First-principles data

According to DFT (r2SCAN), orthorhombic Mn1 Pd2 [Immm] (remark: not the ground state) has a lowest optical phonon frequency at Γ (imaginary shown as negative) of 117.8 cm⁻¹.
According to DFT-PBEsol, Cu2Sb-type MnAlGe [P4/nmm] (-1% biaxial strain in the (110) plane) has a lowest optical phonon frequency at Γ (imaginary shown as negative) of 125.7 cm⁻¹.
According to SevenNet-l3i5+D3(BJ) (machine-learned potential), triclinic Al2 Ge4 O11 [P-1] has a lowest optical phonon frequency at Γ (imaginary shown as negative) of 62.57 cm⁻¹.
According to DFT-PBEsol, BaSr2Te3 [P-3m1] has a lowest optical phonon frequency at Γ (imaginary shown as negative) of 60.00 cm⁻¹, an average lattice thermal conductivity at 300 K of 5.758 W m-1 K-1, a κL perpendicular to c at 300 K of 5.704 W m-1 K-1, a lattice thermal conductivity κL along c at 300 K of 5.867 W m-1 K-1 and an isotopically pure lattice thermal conductivity κ_pure at 300 K, averaged over x, y and z of 5.908 W m-1 K-1.
According to DFT (r2SCAN), orthorhombic Be4 Se3 Te1 [Amm2] has a lowest optical phonon frequency at Γ (imaginary shown as negative) of 36.51 cm⁻¹, an average high-frequency dielectric constant of 5.702 and a directionally averaged long-wavelength refractive index of 2.388.
According to DFT (r2SCAN), monoclinic Br2 Co1 F2 K2 [C2/m] (+2% biaxial strain in the (001) plane) has a lowest optical phonon frequency at Γ (imaginary shown as negative) of 64.93 cm⁻¹.
At the PET-OMat-S (machine-learned potential) level, α-tin monosulfide [Pnma] (-1.2% biaxial strain in the (010) plane) shows a lowest optical phonon frequency at Γ (imaginary shown as negative) of 32.13 cm⁻¹, an average lattice thermal conductivity at 300 K of 1.647 W m-1 K-1 and an isotopically pure lattice thermal conductivity κ_pure at 300 K, averaged over x, y and z of 1.668 W m-1 K-1. Experimentally, unstrained SnS (Pnma) has a thermal conductivity of 2.42 W/(m K) (single crystal, 300 K, light flash and DSC).
According to DFT-PBEsol, orthorhombic In1 K1 S1 [Cmcm] has a lowest optical phonon frequency at Γ (imaginary shown as negative) of 49.45 cm⁻¹.
At the DFT-PBEsol level, Pd2HfGe2 [I4/mmm] shows a lowest optical phonon frequency at Γ (imaginary shown as negative) of 56.73 cm⁻¹.
According to GAM, trigonal Hg3 S1 Te2 [P3m1] has a lowest optical phonon frequency at Γ (imaginary shown as negative) of 13.40 cm⁻¹.
At the DFT-PBEsol level, monoclinic Hg5 S2 Se1 Te2 [C2/m] shows a lowest optical phonon frequency at Γ (imaginary shown as negative) of 35.24 cm⁻¹.
According to DFT-PBEsol, Y3Ga5O4 [C2] has a lowest optical phonon frequency at Γ (imaginary shown as negative) of -148.2 cm⁻¹.
At the GFN1-xTB (tight binding) level, trigonal Al2 As1 In1 P2 [P3m1] shows a lowest optical phonon frequency at Γ (imaginary shown as negative) of 33.00 cm⁻¹.
According to DFT (r2SCAN), cubic Au1 Fe4 Zr1 [F-43m] (-0.5% biaxial strain in the (001) plane) has a lowest optical phonon frequency at Γ (imaginary shown as negative) of 115.7 cm⁻¹.
At the DFT-PBEsol level, hexagonal Co1 Ga3 Sc3 Sn2 [P-62m] shows a lowest optical phonon frequency at Γ (imaginary shown as negative) of 105.0 cm⁻¹.
According to PET-OMat-S (machine-learned potential), tetragonal La1 Os1 Si3 [I4mm] (-2% biaxial strain in the (001) plane) has a lowest optical phonon frequency at Γ (imaginary shown as negative) of 116.8 cm⁻¹.